1. CrVO4H in Pm, no. 6: r2SCAN+U+rVV10 formation energy ΔE_cp relative to the most competing phases 17 meV per atom
2. Al2BSb3 in P3m1, no. 156: GGA-PBEsol elastic Debye temperature θ_D 301.4 K
3. CoOF in Pmn21, transition: Néel: r2SCAN linear response mean-field T_N from linear-response exchange constants 1158 K, Weiss constant θ from linear-response J_ij -1313 K, linear-response magnon bandwidth W 181 meV, magnon velocity from linear response 63.0 km/s
4. ThNCl in P4/nmm, no. 129: r2SCAN+D4 formation energy per atom -2.51 eV/atom
5. HgS2C2N2 in C2/m, no. 12: r²SCAN average volume per atom 20.6 Å3/atom; vs observed: volume = 20.12 Å³/atom (diffraction)
6. A15 Mo3Si in Pm-3n, no. 223, cell parameters taken from Mo3Ge: GGA-PBEsol N(E) within ~0.2 eV of E_F 0.506 states/eV per atom
7. LuCsO2 in R3, no. 146: r²SCAN electronic part of the relative permittivity (ε_el) 2.86, frequency of the lowest-lying optic mode at the zone centre 43 cm^-1, frequency of the highest optical mode at the Γ point (LO–TO splitting included) 683 cm^-1
8. ZnGa2Se4 in C2/m: HSE06+D3 calculated energy band gap 1.81 eV; vs observed: ZnGa2Se4 (phase not stated): band gap = 2.2 eV (298 K, approximate; structure uncertain)
9. PtCa2H4 in I4/mmm, no. 139: r²SCAN net spin moment 0.00 μ_B/atom
10. NaHfSe2 in P-3m1: LDA calculated energy band gap 0.00 eV
11. WO2Br2 in Fmm2, no. 42: optB86b-vdW average volume per atom 22.5 Å3/atom
12. 6R-PbI2, two-dimensional crystal, 2L: r2SCAN+rVV10 energy of cleavage 0.18 J m⁻²
13. Al2W3TiC2 in P3m1, no. 156: GGA-PBEsol lowest zone-center optical phonon frequency (negative if imaginary) 65.09 cm^-1, basal-plane resistivity due to electron-phonon scattering at 300 K 21.23 μΩ cm, ρ_ph(300 K) along c 158.5 μΩ cm, total EPC strength λ 0.390, electron MFP at 300 K 5.800 nm
14. Ta2NbN3 in R32: MACE-MPA-0 (machine-learned potential) elastic modulus C44 124.8 GPa, VRH Poisson's ratio 0.315, aggregate compressional wave velocity V_P 7.108 km/s, transverse wave speed c_T in a polycrystalline solid 3.696 km/s, elastic Debye temperature θ_D 555.2 K
15. Si3CGe2 in P3m1, no. 156: LDA (remark: doubtful) N(E) within ~0.2 eV of E_F 0.138 states/eV per atom
16. SiH4 in I-43m, no. 217: r2SCAN+D3 net spin moment 0.00 μ_B/atom